DFT results

- Ni3 Sb2 Sn2 (C2/m, #12), +3% [001] uniaxial strain: GGA-PBE density of states within about 0.2 eV of the Fermi level 0.404 states/eV per atom
- Co2 Fe1 Ir2 (R-3m, #166): r2SCAN meta-GGA (remark: the magnetic order is undecided) net moment 1.56 μB per atom
- LiSn (P2/m): r²SCAN+rVV10 volume 20.3 Å³ per atom [measured: volume = 20.53 Å³/atom (diffraction)]
- Mn2 Nb1 Sn1 (F-43m, #216): r2SCAN meta-GGA density 7.68 g/cm³, energy above competing phases 141 meV/atom, cohesive energy 4.01 eV/atom, states at Fermi level 0.56 per eV per atom
- zinc-blende lithium fluoride: r2SCAN meta-GGA static permittivity 4.1 [measured: LiF (phase not stated): static permittivity = 8.9 (single crystal, 293 to 298 K, at 1 kHz)]
- O7 Ra1 S2 (C2/c, #15): r²SCAN+rVV10 volume 16.1 Å³ per atom
- Si3GeO8 (Immm): GGA-PBEsol shear modulus (Hill average) 185.7 GPa, Young's modulus (Hill average) 455.2 GPa, highest zone-centre vibration of the computed cell 904.4 cm⁻¹, energy of mixing from GeO2 and SiO2 in the P42/mnm structure 18.64 meV/atom, Poisson's ratio (Hill average) 0.226, longitudinal speed of sound in a polycrystal 10.47 km/s
- Al1 Ga2 Sb3 (I-4m2, #119): GGA-PBEsol lowest optical phonon at the zone centre (negative if imaginary) 49.30 cm⁻¹, mean lattice thermal conductivity at 300 K 29.01 W/(m K), lattice thermal conductivity across the c axis at 300 K 31.36 W/(m K), mean lattice thermal conductivity at 300 K with a single isotope of each element 29.68 W/(m K)
- Ba2 Bi1 La1 O6 (P2_1/c, #14): HSE06 hybrid DFT calculated least direct gap 3.76 eV [measured: Ba2 Bi1 La1 O6 (monoclinic double perovskite, C2/m): optical gap = 1.77 eV (powder, diffuse reflectance)]
- Re1 W3 (Immm, #71): EAM (force field) bulk modulus 366 GPa
- TlSiI3 (R3c): HSE06 hybrid DFT calculated band gap 1.40 eV
- LiLaTi2O6 (Pmc21): r²SCAN+U net moment 0.00 μB per atom